First-principles data

wurtzite BeO, native Be interstitial
functional: hybrid DFT (HSE06)
remark: further charges may be stable
transition level ε(+2/+1) measured from the VBM: 6.37 eV
transition level ε(+2/+1) measured down from the CBM: 3.20 eV
transition level ε(+1/0) measured from the VBM: 6.43 eV
transition level ε(+1/0) measured down from the CBM: 3.14 eV

Ba<sub>2</sub>CdAs<sub>2</sub> (space group No. 6), (10-1) surface
functional: DFT (r2SCAN)
remark: perhaps lowered by a distortion
surface formation energy: 0.6 J/m²

BaAlIn3 (space group I4mm)
functional: DFT (r2SCAN)
ρ(300 K): 21 micro-ohm cm

Mg<sub>2</sub>VIr<sub>3</sub> (space group No. 65)
functional: DFT (r2SCAN)
reflectance at 450 nm: 61 %
reflectance at 550 nm: 58 %
reflectance at 633 nm: 57 %
reflectance at 650 nm: 57 %

BaTeO4 (space group P21/c)
functional: DFT (r2SCAN)
elastic tensor component C<sub>46</sub>: 3.9 GPa

BiNiTaO<sub>6</sub> (space group No. 102)
functional: r2SCAN+U
phonon contribution to the Helmholtz free energy (T = 50 K): 64 meV per atom
phonon contribution to the Helmholtz free energy (T = 100 K): 63 meV per atom
phonon contribution to the Helmholtz free energy (T = 200 K): 53 meV per atom
phonon contribution to the Helmholtz free energy (T = 298 K): 36 meV per atom
phonon contribution to the Helmholtz free energy (T = 600 K): -53 meV per atom
phonon contribution to the Helmholtz free energy (T = 1000 K): -226 meV per atom

Ta4Co7IrAl4 (space group Immm), close pair
functional: hybrid DFT (HSE06)
remark: doubtful: it includes the strain energy of another functional's geometry
pair interaction energy (negative = attractive): 0.047 eV

CaNi2Ga5 (space group Immm)
functional: DFT (r2SCAN)
real part of the relative permittivity at 633 nm: -7.1
imaginary part of the dielectric function at 633 nm: 21

RbNb<sub>4</sub>Br<sub>11</sub> (space group No. 51), (001) surface, outermost layer half a plane of Rb, subsurface Br, from the bulk band edges
functional: hybrid DFT (HSE06)
surface electron affinity: 3.6 eV

Ca<sub>3</sub>V<sub>2</sub>O<sub>3</sub>S<sub>4</sub> (space group No. 173)
functional: DFT (r2SCAN)
remark: may be too low, without LO-TO splitting
frequency of the highest phonon mode: 850 1/cm

BaCa<sub>2</sub>Pd<sub>2</sub> (space group No. 12)
functional: DFT (r2SCAN)
zz component of the Ba electric-field-gradient tensor in its principal axis system: -9.06 ×10²¹ V/m²
EFG asymmetry parameter η at the Ba site: 0.81
unsigned quadrupole coupling constant (QCC) of Ba: 51.7 MHz
highest Ba NQR frequency: 28.5 MHz
zz component of the Ca electric-field-gradient tensor in its principal axis system: -2.51 ×10²¹ V/m²
EFG asymmetry parameter η at the Ca site: 0.93

Gd4LuSc3O12 (space group P-1), site: Gd1
functional: PBEsol ΔSCF, scaled to measurement
estimated energy of the first Ce³⁺ 4f–5d absorption band: 2.32 eV

C<sub>10</sub>H<sub>8</sub>CaO<sub>11</sub>Zn (space group No. 13)
functional: hybrid DFT (HSE06)
theoretical minimum direct band gap: 4.06 eV
theoretical energy gap including spin-orbit interaction: 4.00 eV

La6Ga2NF (space group Fm-3m)
functional: r2SCAN+rVV10
reflectance at 450 nm: 59 %
reflectance at 550 nm: 58 %
reflectance at 633 nm: 65 %
reflectance at 650 nm: 65 %

Ta<sub>6</sub>W<sub>3</sub>Ru (space group No. 11)
functional: DFT (r2SCAN)
volume per atom: 17 Å³/atom

NaZnAsO<sub>4</sub>·2H<sub>2</sub>O (space group No. 2)
functional: r2SCAN + SOC
valence-band spin-splitting energy: 0.00 meV
valence-band spin-splitting coefficient α: 0.00 eV Å
conduction-electron spin splitting: 0.00 meV
CB spin-splitting coefficient α: 0.00 eV Å

Ta<sub>6</sub>FeGa<sub>2</sub> (space group No. 189)
functional: DFT (r2SCAN)
elastic tensor component C<sub>11</sub>: 338 GPa
elastic tensor component C<sub>12</sub>: 123 GPa
elastic tensor component C<sub>13</sub>: 155 GPa
elastic tensor component C<sub>33</sub>: 291 GPa
elastic tensor component C<sub>44</sub>: 118 GPa

MgPt<sub>4</sub>ZnSb (space group No. 123)
functional: DFT-PBEsol
formation energy per atom: -0.5 eV/atom

P42/mnm MgF2(101) on P42/mnm MnO2(100)
functional: r2SCAN+rVV10 with HSE06 band edges
valence band offset E<sub>v</sub>(MgF<sub>2</sub>) − E<sub>v</sub>(MnO<sub>2</sub>): -3.11 eV
conduction band offset E<sub>c</sub>(MgF<sub>2</sub>) − E<sub>c</sub>(MnO<sub>2</sub>): 4.75 eV

Rh<sub>2</sub>CuGe (space group No. 225)
functional: hybrid DFT (HSE06)
remark: doubtful: it includes the strain energy of another functional's geometry
formation energy per atom: -0.6 eV/atom

Hg3Se2Cl2 (space group I213), interstitial H
functional: DD-RSH-CAM
transition level ε(+1/-1) measured from the VBM: 3.01 eV
transition level ε(+1/-1) measured down from the CBM: 0.53 eV

Y6MgSn2S14 (space group P3)
functional: DFT (r2SCAN)
volume per atom: 22 Å³/atom

NpTlLiF₆ (space group P-31c, trigonal)
functional: DFT (r2SCAN)
electron effective mass m<sub>n</sub>* (density of states): 36 m0
N<sub>c</sub> at 300 K: 5.3e+21 cm^-3
energy distance to the next-lowest conduction band with the same spin orientation: 0.00 eV
m<sub>dh</sub>*: 34 m0
effective density of states for holes at T = 300 K: 4.9e+21 cm^-3
splitting between the top valence band and the next same-spin band: 0.00 eV

AuSbTe (space group No. 198)
functional: r2SCAN+rVV10
formation energy per atom: 0.0 eV/atom